compound, space group, case, method, remark, result, experiment
Ca2Pd3Cu, R-3m, on the lattice of Ca2Pd3Ag, LDA, -, computed band-gap energy 0.0 eV, -
RbAuI₂, R-3m, -, r2SCAN+rVV10, -, Vzz at the Rb nucleus 2.10 ×10²¹ V/m²; quadrupole asymmetry parameter for rubidium 0.00; modulus of the rubidium nuclear quadrupole coupling e²Qq/h 6.79 MHz; highest zero-field quadrupole resonance frequency of the Rb nuclei 3.39 MHz; Vzz at the I nucleus 48.7 ×10²¹ V/m²; quadrupole asymmetry parameter for iodine 0.00, -
Sr₂Sc₂O₅, P4/mmm, -, HSE, -, optical absorption threshold at 10 per micron 5.787 eV; R(589 nm) 10.32 %; refractive index n (λ = 589 nm) 1.946; extinction coefficient k at 589 nm 0.000; refractive index n (λ = 193 nm) 2.498; extinction coefficient k at 193 nm 0.543, -
Y4HfPd15, P4/mmm, -, r²SCAN, -, D(EF) with spin-orbit interaction 0.28 per eV per atom, -
AgPdO2, P2/m, -, HSE, -, clamped-ion dielectric permittivity ε(∞) 8.30; index of refraction (n) 2.88; n_max − n_min 0.400; below-gap reflectance 0.235; αe 8.93 Å³ per formula unit, -
Sm₆IrO₁₂, R-3, -, r²SCAN, 4f levels left out, computed band-gap energy 1.1 eV, -
MgAlInSe₄, Imma, -, optB86b-vdW, -, "energy of mixing ΔE_mix (reference states: MgAl₂Se₄ and MgIn₂Se₄, both in space group Fd-3m) 12.36 meV atom⁻¹", -
WMo₅, Cmmm, -, r²SCAN, -, mean interband ε″ (800–2500 nm) 21, -
Fe4ZnN, C2/c, -, r²SCAN, -, electron occupation of the 3d subshell per iron atom 6.7; mean energy of the filled iron 3d states measured from the Fermi level -2.90 eV; electron occupation of the 3d subshell per zinc atom 10; mean energy of the filled zinc 3d states measured from the Fermi level -7.60 eV; electron occupation of the 2p subshell per nitrogen atom 4.4; mean energy of the filled nitrogen 2p states measured from the Fermi level -6.78 eV, -
Ca₂NdNbO₆, Pc, -, r²SCAN, -, shear modulus G 68 GPa; E-modulus 176 GPa, -
(AsCl4)(AsF6), P4/n, -, r2SCAN+rVV10, -, mn* parallel to the (001) plane 2.3 mₑ; effective electron mass in the c direction 43 mₑ, -
SrVAsO6, P-31c, -, HSE, -, computed band-gap energy 3.1 eV, -
brucite Mg(OH)2, P-3m1, -, r2SCAN+rVV10, -, cell volume per atom 8 Å3/atom, volume = 8.20 Å³/atom (diffraction)
YVN₂, P6₃/mmc, -, r²SCAN, -, cell volume per atom 11 Å3/atom, -
CaSnO₃ (0001) [R-3] with a WN (0001) [P-6m2] overlayer, -, -, r2SCAN+rVV10, this method failed a lab check: work of separation, work of separation W_sep 0.95 J/m², -
HfSe₃, Cmcm, -, MN12-SX, -, computed band-gap energy 1.1 eV, "HfSe3 (ZrSe3 type, P21/m): optical gap = 1.02 eV (diffuse reflectance spectroscopy)"
orthorhombic CaSiN₂, -, -, HSE, -, computed band-gap energy 4.8 eV, "optical gap = 4.5 eV (at an unstated temperature, by diffuse reflectance)"
BiCuTiO₄, Pc, -, r2SCAN+rVV10, -, enthalpy of formation -2.0 eV per atom, -
Ca₂Pd₄Al₃, Cmce, -, r²SCAN, -, DOS(EF) 0.39 per eV per atom, -
TiNbCo, Cmcm, -, r²SCAN, -, ρ × λ (worst axis) 23.2 ×10⁻¹⁶ Ω m²; current spin polarisation P -20 %, -
RbZnSbTe₃, Cmcm, -, r2SCAN+rVV10, -, DOS(EF) 0.028 per eV per atom, -
C₁₀H₈O₂, P-1, -, HSE, -, computed min. direct gap 5.10 eV; computed electronic band gap Eg with SOC included 4.89 eV, -
Ba₃As₂, P-3m1, -, HSE, -, "computed direct gap Eg,dir 1.094 eV", -
Pd₂PtC₂, C2, -4.5% biaxial strain in the (010) plane, HSE, -, density of states within about 0.2 eV of the Fermi energy 0.262 states/eV per atom; E_strain 34.25 meV atom⁻¹; half-trace of the in-plane stress tensor (compression negative) -10.77 GPa, -
LaZrTaN3, P21/m, -, r²SCAN, -, modulus of the zirconium nuclear quadrupole coupling e²Qq/h 16.7 MHz; highest zero-field quadrupole resonance frequency of the Zr nuclei 4.49 MHz; Vzz at the Ta nucleus 7.02 ×10²¹ V/m²; quadrupole asymmetry parameter for tantalum 0.65; modulus of the tantalum nuclear quadrupole coupling e²Qq/h 538 MHz; highest zero-field quadrupole resonance frequency of the Ta nuclei 110 MHz, -
BaHgPdF₆, C2, -, HSE, -, "computed min. direct gap 3.76 eV; computed electronic band gap Eg with SOC included 3.46 eV; computed direct gap Eg,dir with spin-orbit coupling included 3.71 eV", -
SnIrTe₄, C2/m, -, r2SCAN+rVV10, -, C44 37.9 GPa; C55 28.9 GPa; C66 12.9 GPa; C15 -19.7 GPa; C25 1.3 GPa; C35 -23.0 GPa, -
Zn₃(VO)₂(PO₄)₄, Fmm2, -, r2SCAN shifted to the HSE06 gap, -, refractive index in the long-wavelength limit 1.81; clamped-ion dielectric permittivity ε(∞) 3.26; refractive index n (λ = 589 nm) 1.87; static electronic birefringence 0.057; refractive-index anisotropy at 589 nm 0.098; constringence 15, -
ZrS₂, P6₃mc, "F_{S} center, site 2a at 0 0 0.12", r2SCAN+rVV10 with HSE06 band edges, -, (+1/0) donor level above the valence band 1.76 eV; donor ionization energy (+1/0) 0.02 eV, -
C₂H₃CuO₂, P2₁/m, -, r2SCAN+rVV10, -, electron effective mass for density of states calculations 1.2 mₑ; effective density of states for electrons at T = 300 K 3.2e+19 cm^-3; energy of the next conduction band above the lowest one 0.69 eV; effective mass (holes) 4.8 mₑ; mh* (DOS) 16 mₑ; valence band effective density of states Nv at 300 K 1.6e+21 cm^-3, -
B19 NbPt, -, -1.6% uniaxial strain along [001], r²SCAN, -, lowest Γ-point phonon frequency excluding acoustic modes (imaginary reported as negative) 77.64 cm^-1, -
In₁₆Sn₁₂Bi, Cm, -, r²SCAN, -, D(EF) with spin-orbit interaction 0.42 per eV per atom, -